Calculated properties

Calculations on CuCoGaO4 (Imma) with r2SCAN+U (remark: One compound that might be among its lowest competing phases, Cu5Co19O32 (structure by analogy, space group R3m, with 56 atoms in its primitive cell), went uncalculated, so the energy above the hull may be too low) yield an energy above the convex hull of 27 meV/atom.
Calculations on Na2PtI6 (R-3) with HSE06+D3(BJ) yield an atomic volume of 32.6 Å³/atom.
With HSE06, we obtain for substitutional copper on the titanium site in titanium dioxide-II (1 in 8) a calculated maximum bandgap in the neighbourhood of the Fermi energy of 2.084 eV, a calculated E_LUMO − E_HOMO of 0.733 eV, a total spin magnetic moment of the cell of 1 μ_B and a highest spin moment of any atom of 0.493 μ_B. Experiment gives TiO2 (Pbcn) a band gap of 3.18 eV (powder, nanostructure, valence-loss EELS and UV-VIS diffuse reflectance).
With r2SCAN+SOC, we obtain for La3Zn4Si2 (P-62m) a DOS near EF (about ±0.2 eV) of 0.521 states/eV per atom.
Calculations on Mn3Zn2Ga2 (C2/m) with r²SCAN yield a volume magnetization μ0M of 1.19 T and a spin polarization of the density of states at the Fermi level of -22 %.
Calculations on 15R-zinc sulfide (R3m) (-4.5% uniaxial strain along [1-100], other dimensions held) with optB86b-vdW+U yield a calculated band gap of 2.49 eV. In experiments on unstrained ZnS (phase not stated), the band gap is 3.7 eV (298 K).
Calculations on UPdGe (Pnma) with r²SCAN yield an E_f of -0.66 eV per atom.
With r2SCAN+U, we obtain for Ba2CoIr3O12 (C2/m) a zz component of the Ba electric-field-gradient tensor in its principal axis system of -0.65 ×10²¹ V/m², a η of the EFG at Ba of 0.29, an absolute value of eQV_zz/h at the barium nucleus of 3.70 MHz, a highest-frequency Ba NQR line of 1.88 MHz, a zz component of the Co electric-field-gradient tensor in its principal axis system of 12.9 ×10²¹ V/m² and a η of the EFG at Co of 0.90.
With r2SCAN+rVV10, we obtain for NbRu (111) on YGa2 (10-11) a separation work of 3.58 J/m^2, a d_min (film–substrate) of 2.42 Å and a contact potential across the interface of 0.21 eV.
Calculations on Rb3NaI8 (Cm) with PBEsol yield a Voigt–Reuss–Hill shear modulus of 2.37 GPa, an aggregate Young's modulus Y (VRH) of 6.56 GPa, a Poisson's ratio (Voigt–Reuss–Hill average) of 0.386, a vL (polycrystal) of 1.823 km/s and a transverse sound velocity vt of the polycrystalline aggregate of 0.786 km/s.
Calculations on Na3Li3Fe2F12 fluoride garnet with r2SCAN+U yield an E_f of -2.95 eV per atom.
With r2SCAN+U+rVV10, we obtain for Co3MnO8 (R-3m) an average on-site force constant of Co of 528 N/m, an average on-site force constant of Mn of 444 N/m and an average on-site force constant of O of 255 N/m.
With r2SCAN+U, we obtain for BaMn2(PO4)2 (R-3) (at 600 K) a frequency at which the normalised accumulated lattice thermal conductivity for 100 nm crystallites reaches 50% of 83 1/cm and a frequency at which the normalised accumulated lattice thermal conductivity for 100 nm crystallites reaches 90% of 964 1/cm.
Calculations on a silicon-site vacancy in BaRh2Si9 (C2/c) (site 4e at 0 0.75 0.25, in the growth that favours it most) with r2SCAN with HSE06 band edges yield a formation energy at the VBM for charge state 0 of 1.09 eV.
With r2SCAN + spin-orbit coupling, we obtain for bismuth vanadate (Cmcm) a spin-orbit-induced spin splitting in the valence band of 0.00 meV, a VB spin-splitting coefficient α of 0.00 eV Å, a conduction-band spin splitting of 0.00 meV and a spin-splitting parameter α of the conduction band of 0.00 eV Å.
Calculations on C12H9Cl2N5OZn2 (C2/c) with r2SCAN+rVV10 yield a 2p orbital population per N atom (occupied states) of 3.6, a centre of gravity of the occupied N 2p states with respect to the top of the valence band of -4.26 eV, a 1s orbital population per H atom (occupied states) of 0.7, a centre of gravity of the occupied H 1s states with respect to the top of the valence band of -5.72 eV, a 3p orbital population per Cl atom (occupied states) of 5.7 and a centre of gravity of the occupied Cl 3p states with respect to the top of the valence band of -0.90 eV.
Calculations on LiTaO2 (P6_3/mmc) with r²SCAN yield an atomic volume of 9.5 Å³/atom.
Calculations on ScZr2Rh4Zn (R-3m) with r²SCAN yield an atomic volume of 16.3 Å³/atom.
With r²SCAN, we obtain for dilute substitutional oxygen on the carbon site in cementite-type Cr3C (remark: with a chemical potential of -0.01 eV for the replaced atom) a ΔH_sol (elemental solute reference) of -0.61 eV.
Calculations on the (131) facet of ScGe3 (Cmcm) (top layer 2 Ge, then Ge) with r²SCAN yield a work function Φ of 4.20 eV.
With r2SCAN+U+rVV10, we obtain for Sr3Fe2O5Br2 (I4/mmm) (at 300 K) a cubic-to-harmonic force ratio in percent at classical thermal displacements of 16, a four-phonon scattering as a percentage of all scattering of heat-carrying phonons of 14 and an off-diagonal contribution to lattice thermal conductivity in percent of 11.
With r²SCAN, we obtain for VRuGe (P-3m1) an ε2 at 3 eV excluding the intraband (Drude) term of 22 and an ε2 at 5 eV excluding the intraband (Drude) term of 10.
With r²SCAN, we obtain for Ca2Co2RhIr2B4 (Fmmm) a worst-axis resistivity scaling figure of merit ρ0 × λ of 21.2 ×10⁻¹⁶ Ω m².
With revTPSS, we obtain for Cr5B3 (I4/mcm) a magnetic moment per atom of 0.00 μB/atom.
Calculations on TlErF4 (Cmcm) with r2SCAN shifted to the HSE06 gap yield a long-wavelength index of refraction of 1.59, an optical dielectric constant of 2.52, a 589 nm refractive index of 1.61, a Δn (long-wavelength limit) of 0.019, a birefringence Δn at 589 nm of 0.021 and a constringence of 42.
With r2SCAN+rVV10, we obtain for C7H5NdO7S (P-1) an E_f of -1.04 eV per atom.
With r²SCAN, we obtain for Ba2AgO2F2 (I4/mmm) a volume-normalised absorption cross-section of a small spherical particle in water over 400–700 nm of 6.6 μm²/μm³ and a volume-normalised absorption cross-section of a small spherical particle in water over 700–1350 nm of 30 μm²/μm³.
Calculations on Sc6Sb3As2Te (C2/m) with r²SCAN yield an E_f of -1.31 eV per atom.
Calculations on Nb3Se2 (R-3m) with PBEsol yield a lowest optical phonon frequency at Γ (imaginary shown as negative) of -99.30 1/cm.
With r2SCAN+U, we obtain for NaCo2TeO6 (R3) an electron effective mass for density of states calculations of 12 m_e, an effective density of states for electrons at room temperature of 1.1e+21 cm⁻³, an energy separation to the next conduction band of the same spin of 0.19 eV, an energy of the opposite-spin conduction band minimum above the CBM of 0.02 eV, a hole effective mass mh* of 5.5 m_e and a m*_DOS,h of 11 m_e.
With PBEsol, we obtain for FePt6Hg (P4/mmm) (on the lattice of FePt6Zn) a DOS near EF (about ±0.2 eV) of 0.778 states/eV per atom, a spin polarization near EF of -5.78 %, a highest spin moment of any atom of 3.097 μ_B and a M_orb for the most magnetic atomic species of 0.035 μ_B.
With r²SCAN, we obtain for Ba3SrSi2O8 (P-3m1) (remark: has imaginary modes; without LO-TO splitting) a maximum zone-center phonon frequency (no LO-TO splitting) of 974 1/cm.